Simulation summary

GGA-PBEsol run on AuBi2As in R3m, no. 160 finished: elastic constant C33 = 120.8 GPa, elastic constant C44 = 33.21 GPa, Poisson's ratio (Hill average) = 0.379
PBE+D3 run on γ-TiAl in P4/mmm finished: elastic constant C33 = 181 GPa, elastic constant C44 = 127 GPa, elastic constant C66 = 43.0 GPa
GGA-PBEsol run on RbAgTiF6 in P312 finished: elastic constant C33 = 19.25 GPa, elastic constant C44 = 8.81 GPa, Poisson's ratio (Hill average) = 0.355, longitudinal speed of sound in a polycrystal = 3.009 km/s, transverse speed of sound in a polycrystal = 1.427 km/s, elastic Debye temperature = 179.9 K
r²SCAN run on Ba10SrLa in I4/mmm, no. 139 finished: elastic constant C33 = 12.61 GPa, elastic constant C44 = 10.22 GPa, Poisson's ratio (Hill average) = 0.221, longitudinal speed of sound in a polycrystal = 2.230 km/s, transverse speed of sound in a polycrystal = 1.335 km/s, elastic Debye temperature = 111.8 K
r2SCAN+D3 run on hP12-WB2 in P63/mmc finished: elastic constant C33 = 731 GPa, elastic constant C44 = 250 GPa, elastic constant C66 = 243 GPa
GGA-PBEsol run on TaNi6In in P4/mmm, no. 123 finished: elastic constant C33 = 299.5 GPa, elastic constant C44 = 125.3 GPa, Poisson's ratio (Hill average) = 0.287, longitudinal speed of sound in a polycrystal = 5.583 km/s, transverse speed of sound in a polycrystal = 3.050 km/s, elastic Debye temperature = 440.5 K
r²SCAN run on Ti2ZrN3 in I4/mmm, no. 139 finished: elastic constant C33 = 530.4 GPa, elastic constant C44 = 146.4 GPa, Poisson's ratio (Hill average) = 0.236, longitudinal speed of sound in a polycrystal = 9.129 km/s, transverse speed of sound in a polycrystal = 5.367 km/s, elastic Debye temperature = 808.0 K
r²SCAN run on MgMoN2 in P63/mmc, at 6 GPa finished: elastic constant C33 = 593.3 GPa, elastic constant C44 = 201.8 GPa, Poisson's ratio (Hill average) = 0.202, longitudinal speed of sound in a polycrystal = 9.451 km/s, transverse speed of sound in a polycrystal = 5.776 km/s, elastic Debye temperature = 898.3 K
MS2 run on portlandite (Ca(OH)2) finished: elastic constant C33 = 40.8 GPa, elastic constant C44 = 9.7 GPa, elastic constant C66 = 35.4 GPa [experimental value: C33 = 33.6 GPa (portlandite, single crystal, Brillouin spectroscopy), C44 = 11.4 GPa (single crystal, Brillouin scattering), C66 = 35 GPa (single crystal, Brillouin scattering)]
vdW-DF3-opt2 run on hübnerite (MnWO4) finished: elastic constant C33 = 270 GPa, elastic constant C44 = 69.5 GPa, elastic constant C66 = 46.0 GPa
r²SCAN run on Mg3Cu4In in I4/mmm, no. 139 finished: elastic constant C33 = 119.8 GPa, elastic constant C44 = 75.53 GPa, Poisson's ratio (Hill average) = 0.251, longitudinal speed of sound in a polycrystal = 5.047 km/s, transverse speed of sound in a polycrystal = 2.911 km/s, elastic Debye temperature = 387.0 K
optB88-vdW run on ZrWSe2Te2 in P3m1, no. 156 finished: elastic constant C33 = 37.69 GPa, elastic constant C44 = 13.01 GPa, Poisson's ratio (Hill average) = 0.237
HSE run on NbIr in P4/mmm finished: elastic constant C33 = 514 GPa, elastic constant C44 = 136 GPa, elastic constant C66 = 49.0 GPa
GGA-PBEsol run on Mo2RhC in P6_3/mmc, no. 194 finished: elastic constant C33 = 475.4 GPa, elastic constant C44 = 103.4 GPa, Poisson's ratio (Hill average) = 0.314, longitudinal speed of sound in a polycrystal = 6.613 km/s, transverse speed of sound in a polycrystal = 3.442 km/s, elastic Debye temperature = 491.3 K